Calculated properties

Within r²SCAN, TmCoC (space group No. 131) is found to have a total mag. moment w/o 4f contribution of 0.00 μB per formula unit. Within HSE06, L10 VIr (+1.8% shear strain between [110] and [001]) is found to have an electronic density of states near the Fermi level (within about 0.2 eV) of 0.759 states/eV per atom, an average v_F of 5.903 10⁵ m/s, a strain-induced change in total energy of 2.159 meV atom⁻¹ and a shearing stress of 2.912 GPa. Electrons in Ba2Mg3H10 (space group C2/m) was studied in HSE06 + SOC, where its maximum S²σ/τ at 300 K equals 5.3 ×10¹⁰ W/(m K² s), its maximum S²σ/τ at 600 K equals 12 ×10¹⁰ W/(m K² s) and its maximum S²σ/τ at 900 K equals 18 ×10¹⁰ W/(m K² s). LaMgPH2 (space group No. 99) was studied in r²SCAN, where its V_zz(La) equals 22.5 ×10²¹ V/m², its La-site field-gradient asymmetry parameter equals 0.00, its La NQCC (absolute value) equals 112 MHz, its highest nuclear quadrupole resonance frequency of lanthanum equals 24.0 MHz, its V_zz(Mg) equals -1.22 ×10²¹ V/m² and its Mg-site field-gradient asymmetry parameter equals 0.00. Within r2SCAN+U, V2MoSiO6 (space group No. 1) is found to have an elastic constant C24 of -16.4 GPa, an elastic constant C25 of -40.9 GPa, an elastic constant C26 of 4.7 GPa, an elastic constant C34 of -3.9 GPa, an elastic constant C35 of -5.0 GPa and an elastic constant C36 of 4.9 GPa. Within r²SCAN, a (101)-oriented GaCrTaO6 surface (space group No. 102) (O termination above Cr, O, O and Ta and, on the other side, O termination above Ga) is found to have an average surface formation energy of 1.08 J m⁻² and a mean tensile surface stress averaged over in-plane directions of -1.4 N/m. Ca2TaWO6 (space group No. 14) was studied in r2SCAN+U and HSE06, where its ε_∞ equals 5.56, its ionic contribution to the dielectric constant equals 13.5, its index of refraction equals 2.36, its n_max − n_min equals 0.117, its reflectivity below the band gap equals 0.163 and its electronic part of the polarisability (α_el) equals 17.7 Å³ per formula unit. Within r2SCAN+rVV10, K3La2YSe6 (space group No. 12) is found to have a hull distance of 6 meV atom⁻¹, an atomization energy per atom of 4.73 eV per atom and a ρ of 4.31 g/cc. Within HSE06 + SOC, diindium pentatelluride (In2Te5) (space group No. 12) is found to have an intrinsic charge-carrier density (n_i, 600 K) of 1.5e+15 cm^-3 and an intrinsic charge-carrier density (n_i, 900 K) of 1.2e+17 cm^-3. Within r2SCAN+D3(BJ), Rb2SeO2F4 (space group I4/m) (on the lattice of Rb2TeO2F4) (remark: doubtful) is found to have a lowest Γ-point phonon frequency excluding acoustic modes (imaginary reported as negative) of 15.95 1/cm, a mean clamped-ion dielectric constant of 2.097, a directionally averaged long-wavelength refractive index of 1.448 and a n_e − n_o of 0.029. Within r2SCAN+rVV10, Cs3Ca2NpS6 (space group No. 12) is found to have a magnitude of m_s(Np) with SOC of 2.19 Bohr magnetons and a total spin moment (SOC included) of 1.90 μB per formula unit. sodium nitrite (NaNO2) (space group No. 44) was studied in r2SCAN0, where its calculated smallest valence-to-conduction band separation at the same k-point equals 5.74 eV. Experiment gives NaNO2 (Imm2) an optical gap of 3.14 eV (293.15 K, optical absorption edge). A substitutionally disordered alloy of Ni2.167Mn0.833V2O8 (space group No. 64) was studied in HSE06, where its calculated band gap E_g equals 2.94 eV. Within HSE06 + SOC, p-type carriers in dehydroxylated pyrophyllite (Al2Si4O11) (remark: The holes are so heavy that they may hop rather than move in bands, which the calculation assumes) is found to have a thermopower at 600 K for a doping level of 1e+18 cm⁻³ of 740 μV K⁻¹, a thermopower at 600 K for a doping level of 1e+19 cm⁻³ of 542 μV K⁻¹, a thermopower at 600 K for a doping level of 1e+20 cm⁻³ of 343 μV K⁻¹ and a thermopower at 600 K for a doping level of 1e+21 cm⁻³ of 141 μV K⁻¹. a film of TiN(100) on Sc3InN(100) was studied in r2SCAN+rVV10, where its work of separation W_sep equals 1.51 J m⁻², its shortest distance across the interface equals 2.32 Å and its ΔΦ (TiN relative to Sc3InN) equals -0.58 eV. Within r²SCAN, ScZr2Ti2 (space group No. 127) is found to have a Zr NQCC (absolute value) of 19.2 MHz, a highest nuclear quadrupole resonance frequency of zirconium of 5.63 MHz, a V_zz(Ti) of 0.90 ×10²¹ V/m², a Ti-site field-gradient asymmetry parameter of 0.48, a Ti NQCC (absolute value) of 5.40 MHz and a highest nuclear quadrupole resonance frequency of titanium of 1.13 MHz.